| crystal | space group | system | method | remark | result | expt. |
|---|---|---|---|---|---|---|
| Zr2SnSe5 | Cm | - | diffusion Monte Carlo on cohesion (with LDA's fixed nodes) | - | DMC cohesive energy 4.75 eV per atom | - |
| NpPS4 | I41/acd | - | r2SCAN | - | m*<sub>DOS</sub> (electrons) 7.8 mₑ; effective DOS N<sub>c</sub> (T = 300 K) 5.4e+20 per cm³; gap to the next-higher conduction band in the same spin channel 0.00 eV; m<sub>h</sub>* (DOS) 12 mₑ; effective density of states for holes at T = 300 K 9.9e+20 per cm³; energy offset ΔE to the next same-spin valence band 0.00 eV | - |
| triclinic cadmium pyroborate | P-1, #2 | substitutional beryllium on the boron site (Be<sub>B</sub>), 2i site at (0.32, 0.87, 0.18) | r²SCAN with HSE06 band edges | - | transition level ε(−1/0) measured from the VBM 1.49 eV; transition level ε(−1/0) measured down from the CBM 2.87 eV | - |
| monoclinic Rb<sub>5</sub>LiNiSi<sub>2</sub>O<sub>8</sub> | C2/c, #15 | - | r²SCAN+U | - | C46 -5.5 GPa | - |
| cupromolybdite (Cu<sub>3</sub>Mo<sub>2</sub>O<sub>9</sub>) | - | gap: HSE06, wavelength: 248, thickness: 500 | r²SCAN+U with independent particles and HSE06's gap, where absorption reaches 1 per μm | by direct transitions alone, 0.08 eV above the indirect gap | photon energy at which the absorption coefficient reaches 1 μm⁻¹ 3.59 eV | - |
| hexagonal titanium disulphide | P6<sub>3</sub>mc, #186 | - | HSE06+SOC | - | undoped conductivity σ along lattice vector a divided by scattering time τ at 600 K 0.039 ×10¹⁸ per Ω m s; undoped conductivity σ along lattice vector a divided by scattering time τ at 900 K 0.61 ×10¹⁸ per Ω m s; ratio of c-axis electrical conductivity to relaxation time at 600 K without doping 0.0015 ×10¹⁸ per Ω m s | - |
| Ba2HgCu | R3m | - | HISS | - | minimum optical phonon frequency ω<sub>min</sub> at the Γ point (imaginary modes negative) 40.15 cm-1 | - |
| tetragonal Ni<sub>3</sub>CuZn<sub>2</sub> | P4/mmm, #123 | - | r2SCAN | - | plasma energy 4.93 eV; Fermi-surface rms average of v<sub>F</sub> 5.15 ×10⁵ m/s; bulk resistivity × electron mean free path 11.9 ×10⁻¹⁶ Ω m²; lowest free-carrier plasma energy 4.65 eV; max. plasma freq. 5.06 eV; best-axis ρλ 10.5 ×10⁻¹⁶ Ω m² | - |
| monoclinic CuGe<sub>2</sub>P<sub>3</sub> | Cc, #9 | - | r2SCAN | - | V/N 19.1 Å3/atom | - |
| AgAsSe3F6 | C2/m | - | r²SCAN+rVV10 | - | V/N 16.7 Å3/atom | volume = 17.28 Å³/atom (173 K, diffraction) |
| trigonal AgAu<sub>2</sub>CuIn<sub>2</sub> | P3m1, #156 | - | r2SCAN | doubtful: it includes the strain energy of another functional's geometry | formation enthalpy -0.03 eV per atom | - |
| hexagonal Y<sub>3</sub>PdPt<sub>2</sub>In<sub>3</sub> | P-62m, #189 | - | r2SCAN | - | C11 155 GPa; C12 81.0 GPa; C13 88.5 GPa; C33 124 GPa; C44 54.1 GPa | - |